Simulation summary

## luzonite Cu3AsS4, +1% uniaxial strain along [100]
HSE06 results
remark: doubtful
calculated lowest direct band-gap energy E_dir: 1.234 eV
experiment: unstrained Cu3AsS4 (I-42m): band gap = 1.2 eV

## YGaTeO6 (space group #163), at 600 K
r2SCAN results
κ_L: 5.3 W/mK
k_L (no isotope scattering): 5.3 W/mK
lattice thermal conductivity including grain-boundary scattering (100 nm grains): 4.0 W/mK
phonon thermal diffusivity D_ph: 1.7 mm²/s
C_V: 3.10 MJ/(m³ K)
specific-heat-weighted anharmonic phonon linewidth in percent of frequency: 2.7

## BaHf2O5 (space group #70)
r2SCAN results
net magnetization: 0.00 μ_B/atom

## Fe2CoSn (space group #216)
PBEsol+DMFT at 600 K with a fixed double counting results
relative DMFT spectral weight of the magnetic ions at the poorer gap edge (taken as 0 for no gap or a gap set by a wide band): 0.00 %

## TiGeO4 (space group I41/a)
PBEsol results
remark: doubtful
effective mass of electrons: 2.85 m_0

## HfV6Ga6 (space group #71)
r2SCAN results
μ_0M_s: 0.046 T
spin polarisation at the Fermi level: -14 %

## Ni3TeO6 (space group R3)
HSE06 results
Debye temperature: 561 K

## Sc5SiTe4 (space group #87)
r2SCAN results
D(E_F) with spin-orbit interaction: 0.44 per eV per atom

## aluminum arsenate (space group #20)
r2SCAN results
atomic volume: 15.2 Å³/atom
experiment: AlAsO4 (P3121): volume = 13.63 Å³/atom (293 K, diffraction)

## lithium orthotantalate (space group #12)
PBEsol results
net magnetization: 0.00 μ_B/atom

## Nb3P (space group #82)
r2SCAN results
compression modulus: 205 GPa

## MoNiAs2 (space group #194)
r2SCAN results
remark: metallic, and in good metals electrons carry most of the heat
B/G ratio: 1.85
longitudinal sound velocity: 5.90 km/s
shear wave velocity: 3.31 km/s
average elastic wave velocity v_m: 3.68 km/s
Debye temperature: 443 K
theoretical minimum κ_L: 1.1 W/mK